DFT results

Task: estimate the HSE06 result for Cu3O4V [I-42m].
Answer: theoretical bandgap energy 1.81 eV
Experimentally, Cu3O4V (I-42m) has an optical gap of 1.17 eV (roughly, at an unstated temperature, by diffuse reflectance, on a powder).

Q: What does r2SCAN give for Na2AgAs [Cmcm]?
A: The rms vibrational amplitude of Na in the a direction at 298 K is 0.148 Å, the rms vibrational amplitude of Na in the b direction at 298 K is 0.158 Å, the rms displacement of Na along c at 298 K is 0.172 Å, the rms vibrational amplitude of Ag in the a direction at 298 K is 0.154 Å, the rms vibrational amplitude of Ag in the b direction at 298 K is 0.122 Å and the rms displacement of Ag along c at 298 K is 0.103 Å.

Q: What does r2SCAN+rVV10 give for HgI6K2Th [R3]?
A: The mean Bader effective charge QB of K is 0.84 e, the mean Bader effective charge QB of Hg is -0.04 e, the mean Bader effective charge QB of Th is 2.25 e and the mean Bader effective charge QB of I is -0.65 e.

Task: estimate the r2SCAN result for Ir6ScTi5 [Immm].
Answer: reflectivity at 450 nm 55 %, reflectivity at 550 nm 56 %, reflectivity at 633 nm 56 % and reflectivity at 650 nm 56 %